We ran GGA-PBEsol on rock-salt calcium selenide [Fm-3m] and found that its directionally averaged hole effective mass (harmonic mean) is 0.374 m₀, its shear modulus (VRH average) is 34.87 GPa, its E_VRH is 85.58 GPa, its elastic constant C11 is 118.9 GPa and its elastic constant C12 is 18.98 GPa.
Experiment gives BAs (F-43m) at ambient pressure a volume of 13.63 Å³/atom (diffraction). When cubic boron arsenide [F-43m] (pressurized to 8 GPa) is calculated with GGA-PBEsol, the volume per atom is 12.9 Å^3/atom.
We ran r2SCAN meta-GGA on Ni₂SrSi₂ [I4/mmm] and found that its bulk modulus B is 70 GPa.
We ran r²SCAN+rVV10 on CuHo₂Sb₄ [C2/m] and found that its calculated density is 8.59 g/cm3, its energy relative to the most stable decomposition products is 23 meV atom⁻¹ and its D(EF) is 0.25 per eV per atom.
We ran MACE-MPA-0 (machine-learned potential) on NiPd [C2/m] and found that its bulk modulus B is 168 GPa.
We ran PBE+U on IrNiSr₂O₆ [C2/m] and found that its maximum local moment m_max is 1.73 μB, its μ0M is 0.00 T and its energy gain of the FM state over the most stable alternative spin configuration is -32 meV per magnetic atom.
We ran r²SCAN+rVV10 on rubidium peroxide [Immm] and found that its orientation-averaged dn/dp is 10.40 10⁻³ per GPa, its maximum stress-optic constant C is 9.5 per TPa, its maximum acousto-optic figure of merit M2 for longitudinal waves is 5.57 10⁻¹⁵ s³/kg and its Brillouin figure (n⁷p²/ρv)_max is 99.4 10⁻⁹ m² s/kg.
We ran r2SCAN meta-GGA on AlAg₂IO₆ [R3] and found that its calculated density is 6.13 g/cm3 and its cohesive energy (E_coh) is 3.78 eV/atom.
When Pd₅CoMg₂B₂ [P4/mbm] is calculated with r2SCAN meta-GGA, the maximum local moment m_max is 2.06 μB, the μ0M is 0.00 T, the absolute value of the spin polarization at EF is 0.0 % and the energy gain of the FM state over the most stable alternative spin configuration is -325.4 meV per magnetic atom.
We ran GGA-PBE on vacancy-ordered double perovskite rubidium hexabromotitanate(IV) and found that its calculated density is 3.68 g/cm3, its energy relative to the most stable decomposition products is -22 meV atom⁻¹ and its cohesive energy (E_coh) is 3.18 eV/atom.
Experimentally, CrSi2 (P6422) has a smallest direct gap of 0.67 eV (optical absorption). When chromium disilicide [P6₄22] is calculated with HSE06 hybrid DFT, the calculated direct gap Eg,dir is 1.458 eV.
When TiY₂SiO₇ [Cm] (gap: HSE06, wavelength: 589, thickness: 500) is calculated with r²SCAN with independent particles and HSE06's gap, at 589 nm, the index of refraction at λ = 589 nm (if hν is below the direct bandgap) is 1.84 and the birefringence Δn at 589 nm for a photon energy below the direct gap is 0.031.
We ran r²SCAN+D3(BJ) on an ultrathin sheet of InScSe₃ [P3m1] (1L) and found that its cleavage energy Ecl is 0.38 J/m2.
We ran r²SCAN+rVV10 on CaLi₂Na₂P₂ [R-3m] and found that its calculated density is 1.99 g/cm3, its energy relative to the most stable decomposition products is 27 meV atom⁻¹ and its cohesive energy (E_coh) is 2.94 eV/atom.
We ran a study of an altermagnet's splitting in HSE06 (with r²SCAN+U+rVV10's k-mesh correction) on vanadium(III) bromide [C2/c] (remark: from a coarse k-mesh) and found that its average altermagnetic splitting ⟨ΔE⟩ from HSE06 is 0.034 eV.
When ScLiK₂P₂ [P-4m2] is calculated with HSEsol, the ΔHf is -0.90 eV/atom.